Calculated properties

rock-salt barium telluride, -2% biaxial strain in the (110) plane | PBE+D3(BJ) (remark: doubtful) | CBM effective mass: 0.28 m0
MgSiH2F8 (P-1, no. 2), orbitals: F H Mg Si | r2SCAN+rVV10 | exfoliation energy normalised by in-plane area: 12.3 meV/Å² | proportion of fluorine s states at the top of the valence band of a free-standing single layer: 0.0 % | proportion of fluorine p states at the top of the valence band of a free-standing single layer: 100 % | proportion of hydrogen s states at the top of the valence band of a free-standing single layer: 0.0 % | proportion of magnesium s states at the top of the valence band of a free-standing single layer: 0.0 % | proportion of silicon s states at the top of the valence band of a free-standing single layer: 0.0 %
AgCsTe (P6_3/mmc, no. 194) | r2SCAN+rVV10 | electron DOS mass: 0.15 m0 | electron effective mass in the lightest direction: 0.10 m0 | largest principal value of the conduction-band effective mass tensor: 0.43 m0 | splitting between the lowest and next conduction bands at the conduction band minimum: 0.62 eV | valence-band DOS effective mass: 0.97 m0 | effective hole mass mh* along the direction of smallest mass: 0.27 m0
Li2MoF5 (I4/m) | r2SCAN+U | ρ: 3.35 g/cm3 | E_compound − E_competing phases: 82 meV atom⁻¹
NaCl-type scandium phosphide | vdW-DF-C09 | cell volume per atom: 18.2 Å3/atom [experiment: volume = 18.74 Å³/atom (diffraction)]
antifluorite sodium selenide | HSE06@PBE | calculated minimum direct energy gap: 2.933 eV
BeBa2N2 (I4/mmm, no. 139) | TPSS (remark: doubtful) | reciprocal of the direction-averaged inverse hole effective mass: 0.892 m0
AgBaBr3 (Cmcm, no. 63) | HSE06 | calculated VBM–CBM gap: 3.46 eV
ZnFe2P2 (P-4m2, no. 115) | r2SCAN+rVV10 | cell volume per atom: 15.9 Å3/atom
Ga2K2As2O7 (R-3m, no. 166) | r2SCAN | cell volume per atom: 17.6 Å3/atom
ordered GaSe0.5S0.5 (P6_3mc, no. 186), atomically thin sheet, 1 layer | PBE+D3(BJ) | energy of cleavage: 0.29 J/m^2
AuBrCl2 (C2/m, no. 12) | rev-vdW-DF2 | E_f: -0.30 eV per atom